Calculated properties

crystal	space group	case	experiment	theory	remark	result
RbCsHOCl	P1	biaxially strained by +1.5% in the (001) plane, cell otherwise fixed	-	PBEsol	-	lowest ω_opt(Γ) (< 0 if imaginary) 33.97 cm^-1
PdRb2Br2Cl2	Pmm2	-	-	r²SCAN+rVV10	-	nearest-neighbour Pd–Cl distance 2.34 angstrom; nearest-neighbour Pd–Br distance 2.44 angstrom; nearest-neighbour Rb–Cl distance 3.32 angstrom
AlVHf	Imma	-	-	r2SCAN	-	plasma frequency 2.28 eV; RMS Fermi velocity 2.09 ×10⁵ m/s; resistivity–mean free path product (ρλ) 21.9 ×10⁻¹⁶ Ω m²; minimum plasma frequency 1.67 eV; ω_p,max 2.58 eV; resistivity scaling figure of merit ρλ for the best axis 16.5 ×10⁻¹⁶ Ω m²
ordered W0.5Mo1.5Ta	Cmm2	-	-	SOGGA	-	formation enthalpy 0.0 eV per atom
I4/mcm Ta2Ni(101) on Pbam PbZrO3(100)	-	-	-	r²SCAN+rVV10	-	shortest distance across the interface 1.93 angstrom; interfacial dipole 0.985 eV
theta-Al2O3	-	-	-	r²SCAN+rVV10	-	r2SCAN+rVV10 work of adhesion W_ad with Ag(111) 0.53 J/m2; interface energy with Ag(111) (r2SCAN+rVV10) 1.64 J/m2; wetting ratio W_ad/2γ with Ag(111) (r²SCAN+rVV10) 0.23
MgO	R-3m	-	MgO (rocksalt, Fm-3m): highest zone-centre phonon 396 cm⁻¹ (single crystal, 300 K, infrared spectroscopic ellipsometry)	r2SCAN	without LO-TO splitting	highest phonon wavenumber at q = 0 (without LO–TO splitting) 711 cm^-1
YAg2KF6	R3	-	-	r2SCAN	-	E_hull 89 meV atom⁻¹; cohesive energy E_c 4.39 eV per atom; ρ_calc 4.39 g/cm³
Ti3VSb2P6O24	R3	-	-	r²SCAN+U	-	E_hull 83 meV atom⁻¹; ρ_calc 3.47 g/cm³; formation energy per atom including spin-orbit coupling -2.509 eV per atom
C12H13N3O2S	P-1	-	-	r²SCAN+rVV10	-	formation enthalpy -0.2 eV per atom
SnV4GeN2	P-6m2	-	-	r2SCAN	-	principal EFG component V_zz at the Sn site -28.4 ×10²¹ V/m²; asymmetry parameter of the electric field gradient at Sn 0.00; principal EFG component V_zz at the Ge site -20.1 ×10²¹ V/m²; asymmetry parameter of the electric field gradient at Ge 0.00; modulus of the germanium nuclear quadrupole coupling e²Qq/h 95.1 MHz; maximum germanium nuclear quadrupole resonance (NQR) frequency 15.9 MHz
ordered Cd0.25Zn0.75Se	R3m	(11-20) plane strained biaxially by -1.2%	-	r2SCAN	-	lowest ω_opt(Γ) (< 0 if imaginary) 32.21 cm^-1